Computed values

* ScHfIr (Pnma): r2SCAN meta-GGA unscreened intraband plasma energy 2.84 eV, unscreened plasma energy (minimum over polarisation directions) 2.24 eV, lowest plasmon energy 13.20 eV, solar-weighted absorptance of an optically thick sample 50 %, visible light transmission (VLT) through a 10 nm film 27 %, width of the photon-energy range with hyperbolic dispersion 0.00 eV
* KGd(SO4)2 (P-1): r2SCAN meta-GGA valence band edge splitting ΔEv between spin channels 0.00 eV, CBM offset between the two spin channels 1.61 eV
* Cu₂BaSi₂O₇ (Pnma, no. 62): r2SCAN meta-GGA rms vibrational amplitude of barium along a single axis at T = 298 K 0.095 Å, rms vibrational amplitude of copper along a single axis at T = 298 K 0.080 Å, rms vibrational amplitude of silicon along a single axis at T = 298 K 0.071 Å, rms vibrational amplitude of oxygen along a single axis at T = 298 K 0.095 Å
* (2 0 1̄) Y₄N₂Te₂Se surface (C2/m, no. 12), half a plane of Se termination above YTe, from the bulk band edges: HSE06 hybrid DFT E_vac − E_CBM 3.9 eV
* a-Y₀.₄₃Al₀.₃₅Si₀.₁₂La₀.₁O₁.₅₆: a learned potential mass density (ρ) 4.324 g/cm³, number of atoms per unit volume 74.154 atoms/nm³, average cation CN 5.512
* Pd₈YP₂ (C2/m, no. 12): r2SCAN meta-GGA Pd–P nearest-neighbor distance 2.24 Å, Y–Pd nearest-neighbor distance 3.08 Å
* AlAg₂BaSe₄ (I222, no. 23): r2SCAN+rVV10 C44 17.5 GPa, C55 14.5 GPa, C66 24.9 GPa
* cubic MgO₂, -4.5% (001) biaxial strain: SevenNet-0 (machine-learned potential) lowest Γ-point phonon frequency excluding acoustic modes (imaginary reported as negative) 143.6 cm-1
* H₃O₂Fe₂As₄F₂₅ (C2/m, no. 12): r2SCAN+U+rVV10 min(E_non-FM) − EFM -228 meV per magnetic atom
* GeOSe (I212121): r2SCAN meta-GGA ΔE(VB1–VB2) 1.47 eV
* CuMoBa₂N (P4/mmm, no. 123): PBEsol+DMFT largest persistent d-electron local moment in the paramagnet 1.695 Bohr magnetons, largest equal-time local magnetic moment of any d shell 2.331 Bohr magnetons
* Sr3RhN3 (P63/m): r2SCAN meta-GGA bulk modulus B0 71 GPa
* AlAuNb₂ (P4/mmm, no. 123): r2SCAN meta-GGA interband part of Im ε(ω) at a photon energy of 3 eV 15, interband part of Im ε(ω) at a photon energy of 5 eV 7.5
* LiNaO (P4/nmm, no. 129): r2SCAN meta-GGA mh* (ab plane) 1.8 m0, hole effective mass along c 21 m0
* C₁₈H₁₃Cl₂NO₃ (P1̄, no. 2): r2SCAN+rVV10 hole mass along an axis tilted 5° from [110] 8.6 m0, m* of holes at 6° from the normal to (001) 30 m0
* CoFeSb4O12 (Cmmm): r2SCAN+U energy above the ground-state hull 0.0 meV atom⁻¹, calculated density 6.43 g/cm³, formation energy with SOC -1.648 eV atom⁻¹
* Cu₉Mg₂Sr (P6₃/mmc, no. 194): r2SCAN meta-GGA Fermi-level DOS projected onto Sr 4d orbitals (per eV per Sr atom) 0.58, Fermi-level DOS projected onto Cu 3d orbitals (per eV per Cu atom) 0.092
* SnBiSbTe₄ (R3m, no. 160): optB88-vdW hole effective mass (harmonic mean over directions) 0.115 m0
* ScHgRbF₆ (P312, no. 149), uniaxially strained by -1.2% along [112̄0]: DFT (PBEsol) E_strain 0.223 meV atom⁻¹, σ_uniaxial (tensile > 0) -0.300 GPa
* NiRhLa₂B₂N₂ (P4̄m2, no. 115): HSE12 (remark: without LO-TO splitting) highest optical phonon frequency at Γ 1054 cm-1
* MnCa₂P₂ (Ibam, no. 72): r2SCAN+SOC magnetocrystalline anisotropy energy per unit volume 0.030 MJ/m³, MCA energy 0.021 meV per magnetic atom
* ordered Bi₂Te₀.₅Se₂.₅ (Cm, no. 8): BEEF-vdW computed band gap 0.6 eV
* CaTl3 (Pm-3m): MACE-MPA-0 (machine-learned potential) volume per atom 29 Å^3/atom [experiment: volume = 27.54 Å³/atom (diffraction)]
* monoclinic ZrO₂, F_O-Ga_Zr pair: PBE0 (remark: the host may rearrange around F_O–Ga_Zr(+2); the host may rearrange around Ga_Zr(+1)) pair binding energy (positive = bound) for F_O⁺ + Ga_Zr⁺ -> (F_O-Ga_Zr)²⁺ 0.06 eV
* PdCuBaF₆ (C2, no. 5): r2SCAN meta-GGA bulk modulus B0 58 GPa
* Y2ZrScP2 (Immm), +0.8% biaxial strain in the (001) plane: r2SCAN meta-GGA (remark: without LO-TO splitting) highest optical phonon frequency at Γ 262 cm-1
* (0 0 1) Bi₂Mn₂Ba surface (I4/mmm, no. 139), half a plane of Ba termination above Bi, from the bulk band edges: r2SCAN+rVV10 E_vac − E_CBM 1.4 eV
* Cu₆Ca₂Sr (P6/mmm, no. 191): r2SCAN meta-GGA unscreened intraband plasma energy 5.55 eV, unscreened plasma energy (minimum over polarisation directions) 4.67 eV, lowest plasmon energy 7.32 eV, plasmonic quality factor −ε1/ε2 at 633 nm 0.60, solar-weighted absorptance of an optically thick sample 36 %, visible light transmission (VLT) through a 10 nm film 39 %
* ErNaSe₂ (R3̄m, no. 166): r2SCAN meta-GGA (remark: without LO-TO splitting) highest optical phonon frequency at Γ 190 cm-1
* NbTe₂ (P6₃/mmc, no. 194): r2SCAN+rVV10 volume per atom 27 Å^3/atom [experiment: NbTe2 (C2/m): volume = 26.20 Å³/atom (diffraction)]
* CoBe (Pm-3m): r2SCAN+SOC orbital magnetic moment of cobalt with spins along the a axis 0.038 Bohr magnetons
* C₅H₄O₃ (P2₁/c, no. 14): r2SCAN+rVV10 C46 6.2 GPa